Computed values

With r2SCAN+U, we obtain for Ni4O5Zn (C2/m) a max. atomic moment of 1.67 Bohr magnetons, a saturation magnetization of 0.00 T and an energetic preference for ferromagnetism over the lowest-lying alternative ordering of -81 meV per magnetic atom.
Calculations on CeGe2Ru2 (I4/mmm) with r2SCAN yield a max. atomic moment of 0.90 Bohr magnetons, a saturation magnetization of 0.12 T, a spin polarization ratio at the Fermi energy (absolute value) of 32 % and an energetic preference for ferromagnetism over the lowest-lying alternative ordering of 12 meV per magnetic atom. In the lab, CeGe2Ru2 (I4/mmm) shows an ordered moment of 1.98 μB (for Ce, at 1.5 K, by neutron diffraction, on a polycrystal) and a saturation moment per atom of 0.38 μB (ThCr2Si2 type, spontaneous moment, approximate).
Calculations on FeHfSi (Pnma) with r2SCAN yield a max. atomic moment of 2.24 Bohr magnetons, a saturation magnetization of 0.52 T and a spin polarization ratio at the Fermi energy (absolute value) of 71 %.
With r2SCAN, we obtain for D03 triiron silicide a max. atomic moment of 2.65 Bohr magnetons, a saturation magnetization of 1.72 T, a spin polarization ratio at the Fermi energy (absolute value) of 40 % and an energetic preference for ferromagnetism over the lowest-lying alternative ordering of 80 meV per magnetic atom. Experimentally, it has an ordered moment of 1.2 μB (for Fe) and a saturation magnetisation of 1.24 T.
With r2SCAN+rVV10, we obtain for CrKTe2 (R-3m) (remark: the magnetic order is undecided) a max. atomic moment of 3.23 Bohr magnetons, a saturation magnetization of 0.30 T and an energetic preference for ferromagnetism over the lowest-lying alternative ordering of 0.0 meV per magnetic atom.
With r2SCAN, we obtain for Mg18Zn8TiO27 (R-3m) (remark: the magnetic order is undecided) a max. atomic moment of 1.26 Bohr magnetons, a saturation magnetization of 0.04 T and an energetic preference for ferromagnetism over the lowest-lying alternative ordering of 0.0 meV per magnetic atom.
With HSEsol, we obtain for TlMn2S4 (P2/m) (remark: the magnetic order is undecided) a max. atomic moment of 3.77 Bohr magnetons, a saturation magnetization of 0.52 T and an energetic preference for ferromagnetism over the lowest-lying alternative ordering of 53 meV per magnetic atom.
Calculations on MnSi(BO3)2 (R-3) with r2SCAN+U yield a max. atomic moment of 4.35 Bohr magnetons, a saturation magnetization of 0.00 T and an energetic preference for ferromagnetism over the lowest-lying alternative ordering of -1 meV per magnetic atom.